{"compound": "antifluorite Ca2Si", "method": "RPA@r²SCAN", "ΔHf [eV per atom]": -0.48, "expt.": "Ca2Si (Pnma): formation enthalpy -0.5804 eV/atom (powder, 298 K, Knudsen effusion mass spectrometry and microbalance)"}
{"compound": "VSn3S2Se6", "space_group": "P3m1, no. 156", "method": "r²SCAN+rVV10", "remark": "doubtful: it includes the strain energy of another functional's geometry", "ΔHf [eV per atom]": -0.53}
{"compound": "MoSnO3", "space_group": "Pc, no. 7", "method": "r²SCAN+rVV10", "ΔHf [eV per atom]": -1.85}
{"compound": "AlLa", "space_group": "Pm-3m, no. 221", "method": "RPA@r²SCAN", "ΔHf [eV per atom]": -0.40}